DFT results

According to r2SCAN+DMFT at 600 K with a fixed double counting, paramagnetic, YCo9Si4 (I4/mcm) (double counting: fixed, bands: r2scan, kelvin: 600) has a paramagnet's gap by DMFT of 0.0 eV. Experiment gives YCo9Si4 (I4/mcm) a band gap of 0 eV (a metal, no gap).

According to r2SCAN, a (010)-oriented surface of ordered PbS<sub>0.8</sub>Te<sub>0.2</sub> (Immm, No. 71) (12.1 Å film) has a surface energy of 0.10 J/m2.

According to r2SCAN, Ge as a dilute alloying solute in AlCr<sub>2</sub>C MAX phase (P6<sub>3</sub>/mmc, No. 194) (remark: it replaces Al; with a chemical potential of -0.51 eV for the replaced atom) has a heat of solution from its element of -0.08 eV.

According to r2SCAN, Al<sub>3</sub>Au<sub>4</sub>ScLa<sub>2</sub> (P-4m2, No. 115) has an interband ε2 (0.5 eV) of 77, an interband ε2 (0.75 eV) of 49, an interband ε2 (1 eV) of 25, an interband ε2 (1.25 eV) of 26, an interband ε2 (1.5 eV) of 23 and an interband ε2 (2 eV) of 17.